According to r2SCAN with spin–orbit coupling, NaMgGaF₆ (space group P3̄1c) has an energy separation of the spin-split valence bands of 0.00 meV, a VB spin-splitting coefficient α of 0.00 eV Å, a spin splitting of the conduction band of 0.00 meV and a spin-splitting parameter α of the conduction band of 0.00 eV Å.
At the HSE06 level, LiZr2(PO4)3 (space group R-3c) shows a theoretical minimum direct energy gap of 6.15 eV and a theoretical SOC-corrected band gap of 6.15 eV.
At the r²SCAN level, SrIrGa4 (space group Pmma) shows a Vzz(Sr) of -4.23 ×10²¹ V/m², a η of the EFG at Sr of 0.97, an unsigned quadrupole coupling constant (QCC) of Sr of 31.2 MHz and a Sr NQR frequency ν_NQR (highest line) of 4.79 MHz.
According to r2SCAN+rVV10, the (10-1) surface of Ba3B6O11F2 (space group P21) (remark: from the mean of two faces 1.1 eV apart; about 0.7 eV more on a face of like energy) has a surface electron affinity Eea calculated with a semilocal XC functional of 0.37 eV and a surface semilocal ionization energy of 6.26 eV.
At the r²SCAN level, Rb₄BiPa₃O₁₂ (space group Im3̄m) shows a 6d orbital population per Pa atom (occupied states) of 1.7, a protactinium 6d band centre (filled states only, valence band top at zero) of -2.52 eV, a 5f orbital population per Pa atom (occupied states) of 1.5, a protactinium 5f band centre (filled states only, valence band top at zero) of -1.42 eV, a 2p orbital population per O atom (occupied states) of 4.8 and an oxygen 2p band centre (filled states only, valence band top at zero) of -1.47 eV.
At the r²SCAN level, Ca₂Ni₂Zn (space group Immm) shows a real permittivity ε′ at 633 nm of -3.5 and an imaginary part of the relative permittivity at 633 nm of 14.
At the r²SCAN level, Sr₄PtAu₃ (space group Pmm2) shows a resistivity–mean free path product along the worst axis of 34.7 ×10⁻¹⁶ Ω m².
At the optB88-vdW level, CsRbBrI (space group P4/mmm) (-2% uniaxial strain parallel to [100]) shows a lowest optical-branch frequency at the BZ center (negative for an imaginary mode) of 27.11 1/cm.
At the r2SCAN+U and HSE06 level, MnIn2TeO8 (space group Cmmm) shows an ε(0) of 15.1.
According to r2SCAN+U, CdAlCrO₄ (space group P4₁22) has a theoretical Eg of 2.91 eV.
According to r²SCAN, Sc₂AuSi₂ (space group C2/m) has a bulk modulus B0 of 118 GPa.
According to GAM, C₁₂H₄F₄Cl₂Se₂ (space group P1̄) (remark: doubtful) has a harmonic mean of the directional hole effective masses of 1.082 mₑ.
According to r²SCAN, Ba₅Sr₃ (space group Pmm2) has a bulk modulus −V(∂P/∂V) of 9.7 GPa.
In the lab, CuGaO2 (R-3m) at ambient pressure shows a density of 6.034 g/cm³ (X-ray). In the lab, CuGaO2 (R-3m) at ambient pressure shows a = 3.028, c = 17.112 Å (diffraction). According to r²SCAN, delafossite CuGaO2 (space group R-3m) (at 5 GPa) has a length of lattice vector a of 2.930 Å, a cell length c of 17.08 Å, a mass density of 6.483 g cm⁻³, a mean nearest-neighbour distance of 1.870 Å, a d_min(O–first shell) of 1.837 Å and a d_max from O to its first coordination shell of 1.970 Å.
According to r²SCAN, BaSrTe2 (space group P4/mmm) (at 1 GPa) (remark: without LO-TO splitting) has a highest Γ-point phonon frequency of 125 1/cm.
According to r2SCAN+rVV10, RbCuScSe₃ (space group Cmcm) has a mean atoms-in-molecules (AIM) basin volume for Rb of 26.8 Å3, a mean atoms-in-molecules (AIM) basin volume for Cu of 13.7 Å3, a mean atoms-in-molecules (AIM) basin volume for Sc of 10.6 Å3 and a mean atoms-in-molecules (AIM) basin volume for Se of 32.8 Å3.